Within r2SCAN meta-GGA, Hf10AuSn7 in P-31m is found to have a volume of 21.3 Å³ per atom. Pb7S5Se2 in R-3m was studied in GGA-PBEsol, where its volume equals 26.4 Å³ per atom. Within GGA-PBEsol, La3Sn in Pm-3m is found to have a volume of 30.3 Å³ per atom. As measured, La3Sn (Pm-3m) has a volume of 33.65 Å³/atom (diffraction). Within HSE06 hybrid DFT, orthorhombic perovskite scandium aluminate is found to have a volume of 9.2 Å³ per atom. Measurements on it find a volume of 9.30 Å³/atom (293 K, diffraction). WAlSe4 in Cmmm was studied in SCAN, where its volume equals 22.2 Å³ per atom. Within PET-OMAD-S (machine-learned potential), η-AuSn4 in Ccce (-0.8% uniaxial strain along [100]) is found to have a volume of 24.7 Å³ per atom. Experiment gives unstrained AuSn4 (Aea2) a volume of 24.84 Å³/atom (diffraction). Y2CS in R3m (-2.25% biaxial strain in the (11-20) plane) was studied in MS1, where its volume equals 18.7 Å³ per atom. Within SevenNet-l3i5 (machine-learned potential), barium hexafluoroplatinate in R-3m is found to have a volume of 15.6 Å³ per atom. Within r2SCAN meta-GGA, BaSr3Au4Sn2 in C2 is found to have a volume of 28.2 Å³ per atom. Within r2SCAN meta-GGA, Zr2MoRu in P4/mmm is found to have a volume of 17.9 Å³ per atom. Within r2SCAN meta-GGA, Mg2Pt9Ge in P4/mmm is found to have a volume of 15.2 Å³ per atom. Mg2Zn5 in Ibam was studied in r2SCAN meta-GGA, where its volume equals 16.2 Å³ per atom. Within r2SCAN meta-GGA, Sc6Zn5Ge in Cmmm is found to have a volume of 18.4 Å³ per atom. RhPd in I41/amd was studied in MACE-MPA-0 (machine-learned potential), where its volume equals 14.7 Å³ per atom. Ba4AgP in P4/mmm was studied in r2SCAN meta-GGA, where its volume equals 41.3 Å³ per atom. C22H13F in P2_1 was studied in r²SCAN+rVV10, where its volume equals 9.2 Å³ per atom. Within MS-PBEl, Tl2ZnSnSe4 in I-42m is found to have a volume of 28.6 Å³ per atom. FePS in Pmn2_1 was studied in r2SCAN meta-GGA, where its volume equals 13.5 Å³ per atom. CsBaRu4As4 in P4/mmm was studied in r2SCAN meta-GGA, where its volume equals 23.0 Å³ per atom. Within r2SCAN meta-GGA, CaCoAs in P4/nmm is found to have a volume of 18.9 Å³ per atom. Within HSE06 hybrid DFT, stannite Zn2CuGaSe4 in I-42m is found to have a volume of 22.7 Å³ per atom. Within r2SCAN meta-GGA, Er5Pt2Bi in I4/mcm is found to have a volume of 25.1 Å³ per atom. Nb2PdSi2 in C2/m was studied in r2SCAN meta-GGA, where its volume equals 15.4 Å³ per atom. Within PBEsol+D3, Pb2Hg2Se3Te in R3m is found to have a volume of 33.6 Å³ per atom.